How well do first-principles methods describe YbPo (Fm-3m)?

Volume
- calculated, optB88-vdW: 33.27 Å³/atom
- calculated, r²SCAN: 33.74 Å³/atom
- calculated, r2SCAN+SOC: 33.15 Å³/atom
- calculated, PBEsol: 32.07 Å³/atom
- calculated, TM: 32.04 Å³/atom
- calculated, r2SCAN+rVV10: 32.88 Å³/atom
- measured: 35.00 Å³/atom (diffraction)

Lattice constant a
- calculated, r²SCAN: 6.463 Å
- measured: 6.542 Å (NaCl type, 298 K)